{"formula": "Ga3AlPSb3", "sg": "Pmm2", "xc": "hybrid DFT (HSE06)", "calculated smallest direct gap [eV]": 0.852, "hole mass (harmonic mean over directions) [m_e]": 0.134, "shear modulus (Hill average) [GPa]": 37.96, "Young's modulus (Hill average) [GPa]": 94.26, "Poisson's ratio (Hill average)": 0.242, "Vickers hardness (empirical estimate) [GPa]": 5.732}
{"formula": "cubic Rb₄ClBr₃", "sg": "Pm3̄m, No. 221", "case": "+1.2% uniaxial strain along [110]", "xc": "WC", "calculated smallest direct gap [eV]": 4.305}
{"formula": "ScNbO4", "sg": "Cmmm", "case": "-1.6% uniaxial strain along [100]", "xc": "WC", "calculated smallest direct gap [eV]": 2.299, "experimental value": "unstrained ScNbO4 (monoclinic wolframite-type, P2/c): band gap = 4.8 eV (powder, UV-vis diffuse reflectance)"}
{"formula": "monoclinic KH₂PO₃Se", "sg": "Cm, No. 8", "case": "+2.4% shear strain between [100] and [010]", "xc": "HSE06@PBE", "calculated smallest direct gap [eV]": 5.162}
{"formula": "triclinic C₁₇H₁₅NO₄", "sg": "P1, No. 1", "case": "at 3 GPa", "xc": "r²SCAN+D3(BJ)", "remark": "doubtful: the cell isn't fully relaxed", "calculated smallest direct gap [eV]": 2.477}
{"formula": "orthorhombic B₃P₂As", "sg": "Pmm2, No. 25", "xc": "SCAN0", "calculated smallest direct gap [eV]": 2.817}
{"formula": "orthorhombic Sc₃GaN₄", "sg": "Pmmm, No. 47", "xc": "revPBE0", "calculated smallest direct gap [eV]": 2.368}
{"formula": "trigonal AlBN₂", "sg": "P3m1, No. 156", "case": "at 2 GPa", "xc": "PBEsol0", "calculated smallest direct gap [eV]": 7.368}
{"formula": "orthorhombic CaMn₂O₅", "sg": "Pmmn, No. 59", "xc": "hybrid DFT (HSE06)", "calculated smallest direct gap [eV]": 1.892, "largest spin moment on one atom [μB]": 2.826}
{"formula": "Ca2Ta2O7", "sg": "Fd-3m", "xc": "MS0", "calculated smallest direct gap [eV]": 2.538}
{"formula": "trigonal InGa₃Al₂N₆", "sg": "P3m1, No. 156", "xc": "M05-2X", "calculated smallest direct gap [eV]": 5.434}
{"formula": "tetragonal ZnAl₂SnN₄", "sg": "I4̄, No. 82", "case": "on the lattice of ZnGa2SnN4", "xc": "HISS", "calculated smallest direct gap [eV]": 3.581}
{"formula": "monoclinic Cs₂PbZn₂S₄", "sg": "C2/m, No. 12", "case": "+1.6% biaxial strain in the (001) plane", "xc": "r²SCAN-L", "calculated smallest direct gap [eV]": 1.951}
{"formula": "cubic Na₃TeF", "sg": "Pm3̄m, No. 221", "case": "+1.5% biaxial strain in the (001) plane, other dimensions held", "xc": "DSH", "calculated smallest direct gap [eV]": 3.996}
{"formula": "monoclinic InBiO₄", "sg": "P2/c, No. 13", "case": "-1.5% biaxial strain in the (001) plane", "xc": "hybrid DFT (HSE06)", "calculated smallest direct gap [eV]": 1.319, "energy relative to the unstrained cell [meV/atom]": 4.603, "mean in-plane stress, positive in tension [GPa]": -3.887}
{"formula": "Ruddlesden-Popper Sr₂SnO₄", "sg": "I4/mmm, No. 139", "case": "-1% uniaxial strain along [110]", "xc": "hybrid DFT (HSE06)", "calculated smallest direct gap [eV]": 4.948, "energy relative to the unstrained cell [meV/atom]": 0.808, "uniaxial stress, positive in tension [GPa]": -1.653, "experimental value": "unstrained Sr2SnO4 (Cmce): optical gap = 4.6 eV (roughly, at an unstated temperature, by optical absorption)"}